DFT results

With PBEsol, we obtain for W (wolfram) an aggregate shear modulus of 159 GPa, a tensile modulus (isotropic) of 410 GPa, a Poisson coefficient ν in the isotropic approximation of 0.290, an elastic tensor component C11 of 554 GPa, an elastic tensor component C12 of 212 GPa and an elastic tensor component C13 of 212 GPa. As measured, W (Im-3m) has a shear modulus of 160 GPa (bcc, polycrystal), a Young's modulus of 406 GPa (bcc, 298 K), a Poisson's ratio of 0.28 (polycrystal, 295 K), a C11 of 522.39 GPa (cubic, single crystal, 297 K) and a C12 of 199 GPa (single crystal, 298 K).
Calculations on orthorhombic Ba₄PHS₂ (Imma, no. 74) with r²SCAN+rVV10 yield an energy above the convex hull of 70 meV/atom, a cohesive energy per atom of 4.30 eV atom⁻¹ and a volumetric mass density of 4.14 g cm⁻³.